Calculated properties

## PdPtGe2 [No. 31]
r²SCAN results
states at the Fermi level: 0.26 per eV per atom

## WSeTe/Mo0.25W0.75S2 bilayer
HSE06 with r2SCAN's spin-orbit shift results
calculated lower sheet's gap: 2.05 eV
calculated upper sheet's gap: 1.49 eV

## Ba8Au2InN [No. 65]
r²SCAN results
quadrupole coupling size (N): 0.229 MHz
highest NQR line (N): 0.216 MHz

## C7H14N4O3 [No. 2]
r2SCAN+rVV10 results
electrons per atom (filled shells, C 2p): 2.5
band centre from the valence band top (filled shells, C 2p): -4.91 eV
electrons per atom (filled shells, H 1s): 0.6
band centre from the valence band top (filled shells, H 1s): -5.76 eV
electrons per atom (filled shells, O 2p): 4.8
band centre from the valence band top (filled shells, O 2p): -2.89 eV

## Rb2HgPtBr6 [No. 225]
r2SCAN+rVV10 results
states at the Fermi level: 0.060 per eV per atom

## LiAg2TaSe4 [I-4]
PET-MAD-S 1.6 (machine-learned potential) results
lowest optical phonon at the zone centre (negative if imaginary): 29.96 cm⁻¹

## SrFeOsO6 [No. 149]
r2SCAN+U results
mean Bader basin volume (Sr): 17.8 Å³
mean Bader basin volume (Fe): 7.6 Å³
mean Bader basin volume (Os): 9.4 Å³
mean Bader basin volume (O): 14.8 Å³

## CoMn2O3 [No. 131], temperature: 300
r2SCAN+U results
remark: without scattering by spins
lattice thermal conductivity in its best direction at 300 K by the Boltzmann equation in r2SCAN+U: 7.98 W/(m K)
mean lattice thermal conductivity with one isotope of each element at 300 K by the Boltzmann equation in r2SCAN+U: 6.87 W/(m K)
lattice thermal conductivity along a at 300 K by the Boltzmann equation in r2SCAN+U: 6.31 W/(m K)
lattice thermal conductivity along b at 300 K by the Boltzmann equation in r2SCAN+U: 6.31 W/(m K)
lattice thermal conductivity along c at 300 K by the Boltzmann equation in r2SCAN+U: 7.98 W/(m K)

## cotunnite HfO2 [Pnma], -2.4% biaxial strain in the (001) plane
r²SCAN results
energy relative to the unstrained cell: 17.38 meV/atom
mean in-plane stress, positive in tension: -12.19 GPa

## Sc2FePdC [No. 123]
r²SCAN results
colour CIELAB (L*): 73
colour CIELAB (a*): -1
colour CIELAB (b*): 4
colour CIELAB (C*): 4

## 1T-SnSe2 [P-3m1]
vdW-DF-cx results
volume: 26 Å³/atom
lab value: volume = 25.73 Å³/atom (diffraction)

## MnPO3F·2H2O [No. 2]
r2SCAN+U+rVV10 results
Neel temperature: 4.6 K
mean field temperature: 8.1 K
Curie Weiss temperature: -5.5 K
magnon bandwidth: 0.94 meV
fastest magnon speed: 0.46 km/s
slowest magnon speed: 0.17 km/s